Computed values

K4InPu3O12 (space group I4/mmm)
functional: HSE06
computed bandgap energy: 1.98 eV

CdOI2 (space group P2_1/c)
functional: r2SCAN+rVV10
computed bandgap energy: 2.54 eV

RbHgScF6 (space group P312)
functional: SOGGA11-X
computed bandgap energy: 7.72 eV

cubic niobium-three-tin, (110) in-plane biaxial strain of -3%
functional: HSE06
computed bandgap energy: 0.00 eV
measured: unstrained Nb3Sn (A15, Pm-3n): band gap = 0 eV (a metal, no gap)

Ag3CrSe4 (space group P-43m)
functional: HSE06
computed bandgap energy: 0.00 eV

In2Al2NP3 (space group Amm2), -3% biaxial strain in the (001) plane
functional: HISS
computed bandgap energy: 0.30 eV

ZrRhPdGa (space group F-43m)
functional: r²SCAN
computed bandgap energy: 0.00 eV

Y8AsP3S4 (space group R-3m)
functional: r²SCAN
computed bandgap energy: 0.00 eV

TiSn2O4 (space group P42/mbc)
functional: HSE06
computed bandgap energy: 1.95 eV
measured: optical gap = 1.5 eV (roughly, the onset of the photovoltage, at an unstated temperature, by surface photovoltage spectroscopy, on a powder)

CuSe3Br (space group Pmna)
functional: BEEF-vdW
computed bandgap energy: 1.08 eV
measured: CuSe3Br (phase not stated): optical gap = 2.0 eV (single crystal, 298 K, approximate value, spectral reflectance)

ScBiO3 (space group Cc), +0.75% strain applied along the [001] axis
functional: HSE06
computed bandgap energy: 3.80 eV

NiSiF6 (space group R-3)
functional: GW (G0W0 from r2SCAN)
computed bandgap energy: 8.88 eV